| formula | space group | case | functional | remark | result | experiment |
|---|---|---|---|---|---|---|
| Rb3TaO4 | No. 59 | - | r2SCAN | - | ρ_calc 4.65 g cm⁻³; decomposition energy (negative if stable) 9 meV atom⁻¹; cohesion energy 5.10 eV/atom | - |
| TiFe | No. 221 | (110) surface, 4.1 Å thick film | r2SCAN | - | ⟨d_NN⟩ 2.384 angstrom; distance between the top and bottom atomic planes of the slab 2.090 angstrom; shortest interatomic distance d_min 2.384 angstrom | - |
| ZrGeTe4 | No. 36 | - | r2SCAN+D4 | - | smallest energy separation to the next band among states near the valence band maximum 0.14 eV; hole effective mass in the lightest direction 0.32 m_0; largest principal effective mass of holes 0.86 m_0; VB1–VB2 splitting at the VBM 0.24 eV; in-plane m*_h,max/m*_h,min 2.7; lightest in-plane hole effective mass 0.32 m_0 | - |
| Na10Hg2O7 | No. 5 | - | r2SCAN | - | ρ_calc 4.26 g cm⁻³; decomposition energy (negative if stable) 90 meV atom⁻¹; cohesion energy 2.85 eV/atom | - |
| Hf3TiN4 | No. 187 | - | PBE+SOC | - | density of states within about 0.2 eV of the Fermi energy 0.274 states/eV per atom | - |
| AgSn3 | No. 139 | - | PBE | - | min. optical phonon freq. at Γ (imag. as negative) 34.55 cm^-1 | - |
| MnV2O4 | No. 88 | start: HSE06 | spin-polarised G0W0@HSE06 (with PBE+U's spin-orbit coupling added) | - | HSE06+G0W0 band gap with spin-orbit coupling 3.09 eV; conduction band edge spin splitting (HSE06+G0W0 with SOC) 0.14 eV; E(lowest empty d) − E_CBM (G₀W₀/HSE06 + SOC) 0.00 eV | - |
| Ti4Al2CN | No. 164 | - | r2SCAN | - | enthalpy of formation -1.1 eV/atom | - |
| CsCl-type GdZn | - | - | PBE | - | G 27.3 GPa; Young's modulus (Y) 70 GPa | - |
| Y2O3 (yttrium sesquioxide) | No. 148 | - | r2SCAN | - | ρ_calc 5.00 g cm⁻³; decomposition energy (negative if stable) 29 meV atom⁻¹; cohesion energy 7.19 eV/atom | Y2O3 (Ia-3): cohesive energy = 7.21 eV per atom (with the zero-point motion left in, extrapolated to 0 K, from enthalpies of formation and atomisation); Y2O3 (cubic, Ia-3): density = 5.03 g/cm³ (theoretical density) |
| CdPbSnSe3 | No. 156 | - | LAK | - | volume 30 Å³/atom | - |
| sinoite (disilicon dinitride oxide) | - | pressure: 3 GPa | PBEsol | without LO-TO splitting | maximum zone-center phonon frequency (no LO-TO splitting) 1067 cm^-1 | - |
| LaCoGe3 | I4mm | element: La | PBEsol, harmonic | - | PBEsol frequency of the lowest zone-center optical mode (imaginary given as negative) 111 cm^-1; ω_max(Γ) (PBEsol, no NAC) 285 cm^-1; lowest cell-doubling zone-boundary phonon frequency from PBEsol (imaginary frequencies given as negative) 72 cm^-1; most negative phonon frequency (PBEsol, 0 if no imaginary modes) 0 cm^-1; highest phonon frequency calculated with PBEsol 296 cm^-1; average phonon frequency (PBEsol) 164 cm^-1 | - |
| antifluorite Rb2S | Fm-3m | -0.8% biaxial strain in the (001) plane | MS2 | - | volume 38 Å³/atom | unstrained Rb2S (Fm-3m): volume = 37.31 Å³/atom (diffraction) |
| NbW2CN2 | P-6m2 | - | PBEsol | - | basal-plane ρλ 12.12 10⁻¹⁶ Ω m²; ρλ along the c-axis 12.97 10⁻¹⁶ Ω m²; Hill-averaged Poisson ratio 0.232; polycrystalline longitudinal elastic wave velocity v_l 7.329 km s⁻¹; polycrystalline shear wave velocity 4.331 km s⁻¹; Θ_D (elastic) 656.5 K | - |
| BaPt | Cmcm | - | r2SCAN | - | ρ_calc 9.33 g cm⁻³; decomposition energy (negative if stable) 50 meV atom⁻¹; cohesion energy 4.70 eV/atom; DOS(E_F) 0.08 per eV per atom | - |
| WV2 | Fd-3m | on the lattice of TaV2 | PET-MAD-S 1.6 (machine-learned potential) | - | K_0 173 GPa | - |
| SeAtI | No. 8 | - | r2SCAN+rVV10 | - | ρ_calc 6.21 g cm⁻³ | - |
| PbVO3 | No. 99 | - | r2SCAN+U | - | G 45 GPa; Young's modulus (Y) 109 GPa | - |
| Al | Fm-3m | - | PBEsol | - | density of states within about 0.4 eV of the Fermi energy 0.399 states/eV per atom; shear modulus (VRH average) 35.68 GPa; aggregate Young's modulus Y (VRH) 93.51 GPa; elastic stiffness coefficient c11 126.5 GPa; elastic stiffness coefficient c12 60.00 GPa; elastic stiffness coefficient c44 37.42 GPa | shear modulus = 25 GPa (fcc, 298 K), Young's modulus = 70 GPa (thin rod), C11 = 108.2 GPa (fcc), C12 = 60.7 GPa (fcc, single crystal), C44 = 28.3 GPa (at room temperature, on a single crystal) |
| GaYN2 | No. 115 | - | LAK | - | harmonic average of the effective mass of holes over crystal directions 1.504 m_0; shear modulus (VRH average) 38.30 GPa; aggregate Young's modulus Y (VRH) 104.9 GPa; elastic stiffness coefficient c11 216.1 GPa; elastic stiffness coefficient c12 56.77 GPa | - |
| TaOF3 (tantalum oxide trifluoride) | No. 63 | - | r2SCAN+rVV10 | - | ρ_calc 5.34 g cm⁻³; cohesion energy 6.13 eV/atom | - |
| marcasite-type ruthenium diarsenide | - | - | r2SCAN | - | calculated energy band gap 0.6 eV | band gap = 0.69 eV (powder, temperature-dependent resistivity) |
| Co2Pd4Pt4Si | No. 123 | - | r2SCAN | - | volume 15 Å³/atom | - |